| Formula | Symmetry | Case | lab value | Theory | Result |
|---|---|---|---|---|---|
| Cu3Si | Pmmn, #59 | - | - | r2SCAN | maximum phonon frequency 323 cm⁻¹; average phonon frequency ⟨ω⟩ 185 cm⁻¹; θD (from mean phonon frequency) 355 K; largest phonon band gap 18 cm⁻¹; E_ZPE 34.4 meV per atom; specific heat at constant volume at 298 K 0.424 J g⁻¹ K⁻¹ |
| zincblende ZnS | F-43m, #216 | +3% uniaxial strain along [110] | unstrained ZnS (F-43m): thermal conductivity 27 W/(m K) (300 K) | PET-MAD-S 1.6 (machine-learned potential) | average lattice thermal conductivity at room temperature 33.07 W/(m K); average κL at room temperature (isotopically pure) 36.51 W/(m K) |